Computed values

- Sr4NiAu [P4/mmm, tetragonal]: PBEsol+DMFT electronic heat capacity coefficient γ 8.304 mJ/(mol K²)
- Hf2AgZn2 [P4/mbm]: r²SCAN energy above hull 47 meV/atom, cohesive energy 3.88 eV/atom, states at Fermi level 0.52 per eV per atom, unenhanced Sommerfeld coefficient 6.15 mJ/(mol K²), density 11.15 g/cm³, formation energy with spin-orbit coupling -0.169 eV/atom
- AuZn3 [Pmmn]: r²SCAN energy above hull 12 meV/atom, cohesive energy 2.13 eV/atom, states at Fermi level 0.21 per eV per atom, unenhanced Sommerfeld coefficient 2.00 mJ/(mol K²), density 11.03 g/cm³, formation energy with spin-orbit coupling -0.178 eV/atom; vs experiment: AuZn3 (Pm-3n): formation enthalpy = -93.8 kJ/mol (298 K)
- NiMn6Pd [Pmm2, orthorhombic]: PBEsol+DMFT electronic heat capacity coefficient γ 59.952 mJ/(mol K²)
- Cs3Li2YBr9 [P-3m1]: r2SCAN+rVV10 energy above hull 52 meV/atom, cohesive energy 3.41 eV/atom, states at Fermi level 0.48 per eV per atom, unenhanced Sommerfeld coefficient 17.1 mJ/(mol K²), density 4.21 g/cm³
- Ca6Pt2N [P2_1/c, monoclinic]: r²SCAN energy above hull 23 meV/atom, cohesive energy 4.00 eV/atom, states at Fermi level 0.45 per eV per atom, unenhanced Sommerfeld coefficient 9.54 mJ/(mol K²), density 4.63 g/cm³, formation energy with spin-orbit coupling -0.796 eV/atom
- MnScInS4 [Imma, orthorhombic]: r²SCAN energy above hull 27 meV/atom, cohesive energy 4.44 eV/atom, states at Fermi level 0.009 per eV per atom, unenhanced Sommerfeld coefficient 0.14 mJ/(mol K²), density 3.73 g/cm³
- AlB2-type HfB2 [P6/mmm, hexagonal]: r²SCAN energy above hull 0.0 meV/atom, cohesive energy 7.32 eV/atom, states at Fermi level 0.09 per eV per atom, unenhanced Sommerfeld coefficient 0.63 mJ/(mol K²), density 11.21 g/cm³, formation energy with spin-orbit coupling -1.070 eV/atom; vs experiment: cohesive energy = 7.24 eV per atom (hexagonal, atomization energy from thermochemical data at 298 K), Sommerfeld coefficient = 0.999 mJ/(mol K²), density = 11.2 g/cm³ (hexagonal, theoretical density), formation enthalpy = -1.16 eV/atom (298 K)
- CoCu [Pmma, orthorhombic]: PBEsol+DMFT electronic heat capacity coefficient γ 37.52 mJ/(mol K²)
- HfFeAl5 [P4/mmm, tetragonal]: r²SCAN energy above hull 26 meV/atom, cohesive energy 4.48 eV/atom, states at Fermi level 0.42 per eV per atom, unenhanced Sommerfeld coefficient 7.00 mJ/(mol K²), density 5.48 g/cm³, formation energy with spin-orbit coupling -0.338 eV/atom
- MgLaNi4 [F-43m, cubic]: PBEsol+DMFT electronic heat capacity coefficient γ 18.690 mJ/(mol K²); vs experiment: Sommerfeld coefficient = 19.02 mJ/(mol K²) (with a slight excess of Mg, by thermal relaxation calorimetry, on a single crystal)
- Nb4Ni [Fmmm, orthorhombic]: PBEsol+DMFT electronic heat capacity coefficient γ 13.705 mJ/(mol K²)
- NiAuIn [Imma]: PBEsol+DMFT electronic heat capacity coefficient γ 3.603 mJ/(mol K²)
- RbI3 [Pnma]: r2SCAN+rVV10 isochoric heat capacity (50 K) 72.8 J/(mol K), isochoric heat capacity (100 K) 90.8 J/(mol K), isochoric heat capacity (200 K) 97.2 J/(mol K), isochoric heat capacity (298 K) 98.8 J/(mol K), isochoric heat capacity (600 K) 99.6 J/(mol K), isochoric heat capacity (1000 K) 99.6 J/(mol K)
- ScRuCuZn [Pmmm, orthorhombic]: r²SCAN energy above hull 36 meV/atom, cohesive energy 4.25 eV/atom, states at Fermi level 0.20 per eV per atom, unenhanced Sommerfeld coefficient 1.92 mJ/(mol K²), density 7.90 g/cm³
- BaMg4In [Cmcm, orthorhombic]: r²SCAN energy above hull 79 meV/atom, cohesive energy 2.03 eV/atom, states at Fermi level 0.53 per eV per atom, unenhanced Sommerfeld coefficient 7.44 mJ/(mol K²), density 3.33 g/cm³